Simulation summary

DFT (r2SCAN) predicts that the Sr-Zn compound SrZn2 (P63/mmc) has an E_f of -0.20 eV per atom.
rev-vdW-DF2 predicts that tetragonal BiOI (P4/nmm) has an E_f of -1.05 eV per atom.
DFT (r2SCAN) gives magnesium aluminium oxide (MgAl2O4) (Cmcm) an E_f of -3.16 eV per atom. In experiments on MgAl2O4 (spinel, Fd-3m), the formation enthalpy is -2300.3 kJ/mol (298 K, internally consistent dataset, optimised value).
DFT (r2SCAN) gives scandium indium tungsten oxide (ScInW2O8) (P-3m1) an E_f of -2.46 eV per atom.
r2SCAN+rVV10 predicts that Be2PH (Pmc21) has an E_f of -0.22 eV per atom.
DFT (r2SCAN) gives Ti2V11 (R-3m) an E_f of 0.09 eV per atom.
DFT (LDA) gives Sr4TeS3 (Pm-3m) (remark: doubtful: it includes the strain energy of another functional's geometry) an E_f of -2.09 eV per atom.
DFT-PBEsol predicts that ScInAl2Sb4 (P3m1) (2 + 2 superlattice) has an E_f of -0.11 eV per atom.
DFT (r2SCAN) predicts that the La-Ni-Rh-Sn compound La2NiRh4Sn3 (P-4m2) has an E_f of -0.66 eV per atom.
DFT (r2SCAN) predicts that the Tb-Ni-Cd compound TbNi4Cd (F-43m) has an E_f of -0.33 eV per atom.
BEEF-vdW predicts that the Sr-Ca-Bi compound SrCaBi3 (C2/c) has an E_f of -0.62 eV per atom.
rev-vdW-DF2 predicts that lanthanum scandium carbide (LaScC) (Pmmn) (remark: doubtful: it includes the strain energy of another functional's geometry) has an E_f of -0.32 eV per atom.
DFT (r2SCAN) predicts that Cu2SiSe3 (Cm) (Cm order) has an E_f of -0.26 eV per atom.
revTPSS predicts that β-uranic oxide has an E_f of -2.86 eV per atom. When UO3 (P21) is measured, the formation enthalpy is -292.6 kcal/mol (β, 298 K, solution calorimetry).
hybrid DFT (HSE06) predicts that yttrium scandium gallium nitride (Y2Sc2GaN5) (Immm) has an E_f of -1.45 eV per atom.
r2SCAN+U+rVV10 gives inverse spinel nickel(II) aluminate (Imma) an E_f of -2.77 eV per atom. Experimentally, NiAl2O4 (Fd-3m) has a formation enthalpy of -2.844 eV/atom (298 K, Kubaschewski's thermochemical tables).